Simulation summary

Ba3Si2As4 (space group C2/c, #15) by HSE06+SOC => intrinsic conductivity normalised by the relaxation time τ at 900 K 0.0034 ×10¹⁸ per Ω m s
Na2Rb2SeTe (space group P4mm, #99) by TASK (remark: doubtful) => m_h* (harmonic average over directions) 1.396 m_e
Zr6Rh7Al16 (space group Fm-3m), (331) surface by DFT-r2SCAN => surface energy per unit area 1.98 J m-2
Ag3GeF6 (space group Pnnm, #58) by DFT-r2SCAN => electronic density of states at the Fermi level N(E_F) 0.20 per eV per atom
CaMn2P2 (space group I4/mmm), -1% biaxial strain in the (001) plane by TM => density of states within about 0.2 eV of the Fermi energy 0.592 states/eV per atom, spin polarisation of the electronic states near the Fermi level -41.33 %, largest local spin magnetic moment μ_spin 1.361 μB; vs experimental value: CaMn2P2 (P-3m1): ordered moment 4.2 μB (for Mn, give or take 0.5, at a low temperature, by neutron diffraction, on a single crystal)
Co6ScGe6(0001) (space group P-62m, #189), terminated by half a layer of Ge over Ge by DFT-r2SCAN => surface energy per unit area 1.69 J m-2
Cd2KCsP2 (space group P-3m1, #164) by DFT-PBEsol => average volume per atom 29.4 Å^3/atom
Hg2P2O7·2H2O (space group P-1) by r2SCAN with HSE06 band edges (remark: only lower bounds) => n-type doping limit below the CBM 0.69 eV